YNi9Cd2 (P63/mmc) | PBE | highest spin magnetic moment among all atomic sites: 0.400 Bohr magnetons
Cr3Si-type V<sub>3</sub>Co, on the lattice of V3Rh | RPBE | highest spin magnetic moment among all atomic sites: 0.000 Bohr magnetons
BaCo2SbAsO8 (R3) | revPBE | highest spin magnetic moment among all atomic sites: 2.595 Bohr magnetons
Ni2GeO4 (I41/amd) | PBEsol | highest spin magnetic moment among all atomic sites: 1.544 Bohr magnetons [expt.: Ni2GeO4 (cubic, Fd-3m): ordered moment = 2.2 μB (for Ni, 4.2 K)]
ordered Ba<sub>0.5</sub>Sr<sub>0.5</sub>RuO<sub>3</sub> (Imm2), N substitutional on O (site 2 of 3), 16.7% N | PBE (remark: doubtful) | highest spin magnetic moment among all atomic sites: 0.072 Bohr magnetons
CdMnCl4, sheet, +1.2% biaxial strain in its plane | PW91 | highest spin magnetic moment among all atomic sites: 4.664 Bohr magnetons | strain-induced change in total energy: 1.524 meV atom⁻¹ | average in-plane stress (tensile positive): 0.479 N/m
MnFeIn<sub>4</sub>O<sub>8</sub> (F-43m), -1% biaxial strain in the (001) plane | PW91 (remark: not the ground state) | highest spin magnetic moment among all atomic sites: 4.558 Bohr magnetons
GdZnTl (P6<sub>3</sub>/mmc) | PBEsol | highest spin magnetic moment among all atomic sites: 7.106 Bohr magnetons
Mn<sub>2</sub>Pb<sub>2</sub>SnO<sub>8</sub> (C2) | r2SCAN | highest spin magnetic moment among all atomic sites: 1.800 Bohr magnetons
ordered Ge<sub>1.5</sub>SnSi<sub>0.5</sub>N<sub>4</sub> (Pm), neutral missing Ge atom (site 3 of 3), 28-atom cell | PBEsol (remark: doubtful) | highest spin magnetic moment among all atomic sites: 0.650 Bohr magnetons
K<sub>2</sub>CuBr<sub>4</sub> (P4/mmm) | LDA | highest spin magnetic moment among all atomic sites: 0.000 Bohr magnetons
TiF<sub>2</sub> (Fm-3m) | PBE | highest spin magnetic moment among all atomic sites: 1.510 Bohr magnetons
LiBiCr4O8 (I-4m2), +2.4% uniaxial strain along [100] | PBEsol | highest spin magnetic moment among all atomic sites: 2.692 Bohr magnetons | strain-induced change in total energy: 1.907 meV atom⁻¹ | uniaxial stress (tension positive): 2.329 GPa
triclinic CuWO<sub>4</sub> | LDA (remark: doubtful) | highest spin magnetic moment among all atomic sites: 0.000 Bohr magnetons [expt.: ordered moment = 0.67 μB (triclinic cuproscheelite, for Cu)]
BaSrMnWO6 (F-43m), superlattice period 1 + 1 | PBEsol | highest spin magnetic moment among all atomic sites: 4.224 Bohr magnetons
GdPtBi (F-43m) | HSEsol | highest spin magnetic moment among all atomic sites: 6.917 Bohr magnetons [expt.: ordered moment = 7.6 μB (half-Heusler (MgAgAs type), for Gd, 0 K, neutron powder diffraction)]
Ag2Fe2B2O7 (Cc) | r2SCAN | highest spin magnetic moment among all atomic sites: 4.010 Bohr magnetons
CoRh<sub>2</sub>O<sub>4</sub> (Fd-3m) | BLYP | highest spin magnetic moment among all atomic sites: 2.218 Bohr magnetons [expt.: ordered moment = 3.11 μB (for Co, at 4 K, by neutron diffraction, on a powder)]
VAsH (Cmmm) | r2SCAN (remark: not the ground state; doubtful: differences from other cells or methods may come from unequal k-meshes, smearings or other settings) | highest spin magnetic moment among all atomic sites: 1.303 Bohr magnetons
BiCrO<sub>3</sub> (R32), -3% uniaxial strain along [0001], other dimensions held | PBE0 | highest spin magnetic moment among all atomic sites: 2.453 Bohr magnetons [expt.: unstrained BiCrO3 (monoclinic distorted perovskite, C2/c): ordered moment = 2.55 μB (powder, for Cr, neutron diffraction)]
CaF<sub>2</sub> (Fm-3m), O substitutional on F, 1 in 16 | PBEsol (remark: doubtful) | highest spin magnetic moment among all atomic sites: 0.474 Bohr magnetons
NiO (R-3m), +3% uniaxial strain along [11-20] | PBE+U | highest spin magnetic moment among all atomic sites: 1.712 Bohr magnetons [expt.: unstrained NiO (rhombohedral, R-3m): ordered moment = 2 μB (for Ni, neutron diffraction)]
MnGaTaO<sub>5</sub> (C2/c) | PBE+U | highest spin magnetic moment among all atomic sites: 4.650 Bohr magnetons
Ta2O5 (Pmmn), Hf substituting for Ta, 25% Hf | r2SCAN | highest spin magnetic moment among all atomic sites: 0.294 Bohr magnetons